{"formula": "tetragonal Cr2NiIr9", "sg": "P4/mmm", "xc": "r²SCAN", "energy above the convex hull [meV/atom]": 28, "E_coh [eV/atom]": 6.46, "DOS at EF [per eV per atom]": 0.82, "bare Sommerfeld coefficient [mJ/(mol K²)]": 23.2, "density [g cm⁻³]": 19.15, "E_form (SOC) [eV/atom]": -0.153}
{"formula": "hexagonal holmium digallide (HoGa2)", "sg": "P6/mmm", "case": "element: Ga", "xc": "r2SCAN, harmonic", "ω_upper/ω_lower of the lowest phonon gap (r2SCAN, 1 if none)": 1, "zero-point energy (ZPE) calculated with r2SCAN [meV/atom]": 25.6, "DFT (r2SCAN) vibrational entropy at T = 298 K [J/(mol K)]": 118.2, "average vibrational frequency of Ga (r2SCAN) [1/cm]": 161, "r²SCAN average force constant of gallium [N/m]": 134, "RMS displacement of Ga along one axis at 0 K (r2SCAN) [angstrom]": 0.0458}
{"formula": "tetragonal Ti2Ru5GaB2", "sg": "P4/mbm", "xc": "r²SCAN", "energy above the convex hull [meV/atom]": 0.0, "E_coh [eV/atom]": 6.23, "DOS at EF [per eV per atom]": 0.53, "bare Sommerfeld coefficient [mJ/(mol K²)]": 12.5, "density [g cm⁻³]": 9.23}
{"formula": "rhombohedral yttrium oxyfluoride (YOF)", "sg": "R-3m", "xc": "r²SCAN", "equilibrium volume at room temperature [Å3/atom]": 13.30, "density at room temperature [g cm⁻³]": 5.16, "static bulk modulus B0 [GPa]": 146, "bulk modulus (0 K) [GPa]": 142, "bulk modulus (300 K) [GPa]": 138, "Cp(300 K) [J/(mol K)]": 63.3, "experiment": "volume 13.10 Å³/atom (diffraction), density 5.23 g/cm³ (rhombohedral, powder, X-ray density, X-ray diffraction)"}
{"formula": "orthorhombic Zr3Co3Zn2Hg", "sg": "Amm2", "xc": "PBEsol+DMFT", "electronic specific heat coefficient Cel/T [mJ/(mol K²)]": 22.167}
{"formula": "tetragonal HfCrGe", "sg": "I4/mmm", "xc": "r²SCAN", "energy above the convex hull [meV/atom]": 0.0, "E_coh [eV/atom]": 5.10, "DOS at EF [per eV per atom]": 0.39, "bare Sommerfeld coefficient [mJ/(mol K²)]": 2.73, "density [g cm⁻³]": 9.99, "E_form (SOC) [eV/atom]": -0.522}
{"formula": "hexagonal Zr2Cu3Al", "sg": "P63/mmc", "xc": "r²SCAN", "energy above the convex hull [meV/atom]": 27, "E_coh [eV/atom]": 4.74, "DOS at EF [per eV per atom]": 0.65, "bare Sommerfeld coefficient [mJ/(mol K²)]": 9.24, "density [g cm⁻³]": 7.06}
{"formula": "non-crystalline Si0.59Na0.33B0.08O1.47", "xc": "r2SCAN+rVV10", "remark": "a learned potential made the glass", "vibrational entropy at room temperature [k_B per atom]": 2.06, "zero-point vibrational energy [meV/atom]": 94.1}
{"formula": "Ta3V2W4", "sg": "P-3m1", "xc": "r²SCAN", "energy above the convex hull [meV/atom]": 109, "E_coh [eV/atom]": 7.26, "DOS at EF [per eV per atom]": 0.88, "bare Sommerfeld coefficient [mJ/(mol K²)]": 18.63, "density [g cm⁻³]": 15.97, "E_form (SOC) [eV/atom]": -0.024}
{"formula": "hexagonal Zr5Sn3", "sg": "P63/mcm", "xc": "Eliashberg theory (on r2SCAN's linear response, with PBEsol's spin-orbit correction)", "r2SCAN electronic specific heat coefficient γ, including any spin-orbit correction [mJ/(mol K²)]": 10.53, "r2SCAN superconducting critical temperature from the anisotropic Eliashberg equations with any spin–orbit coupling (SOC) correction applied [K]": 0.0, "EPC constant λ": 0.28, "superconducting critical temperature Tc (isotropic Migdal–Eliashberg, r2SCAN, with any spin–orbit coupling correction) [K]": 0.0, "r2SCAN λ⟨ω²⟩ with spin-orbit correction where applied [meV²]": 75, "ω_log [meV]": 14.1, "experiment": "Sommerfeld coefficient 14 mJ/(mol K²) (from the heat capacity, on a polycrystal)"}
{"formula": "orthorhombic BaCu(CO3)F2", "sg": "Pbcm", "xc": "r²SCAN", "heat capacity at constant volume (50 K) [J/(mol K)]": 36.0, "heat capacity at constant volume (100 K) [J/(mol K)]": 80.0, "heat capacity at constant volume (200 K) [J/(mol K)]": 124.0, "heat capacity at constant volume (298 K) [J/(mol K)]": 145.6, "heat capacity at constant volume (600 K) [J/(mol K)]": 176.0, "heat capacity at constant volume (1000 K) [J/(mol K)]": 188.8}
{"formula": "YAl7N8", "sg": "Cm", "xc": "r²SCAN", "heat capacity at constant volume (50 K) [J/(mol K)]": 13, "heat capacity at constant volume (100 K) [J/(mol K)]": 59, "heat capacity at constant volume (200 K) [J/(mol K)]": 171, "heat capacity at constant volume (298 K) [J/(mol K)]": 254, "heat capacity at constant volume (600 K) [J/(mol K)]": 352, "heat capacity at constant volume (1000 K) [J/(mol K)]": 381}
{"formula": "(11-20)-oriented hexagonal Ru2CoNi surface", "sg": "P-6m2", "case": "5.2 Å thick layer", "xc": "PBEsol+DMFT", "electronic specific heat coefficient Cel/T [mJ/(mol K²)]": 41.56}
{"formula": "monoclinic ordered Hf0.5Ti0.5TaO4", "sg": "P2/m", "xc": "PBEsol+DMFT", "electronic specific heat coefficient Cel/T [mJ/(mol K²)]": 18.906}
{"formula": "monoclinic vanadium oxydichloride (VOCl2)", "sg": "C2/m", "case": "in the unit cell of NbOCl2", "xc": "PBEsol+DMFT", "electronic specific heat coefficient Cel/T [mJ/(mol K²)]": 32.064}
{"formula": "Au2PdSn", "sg": "R3m", "case": "on the lattice of Au2CuSn", "xc": "PBEsol+DMFT", "electronic specific heat coefficient Cel/T [mJ/(mol K²)]": 3.468}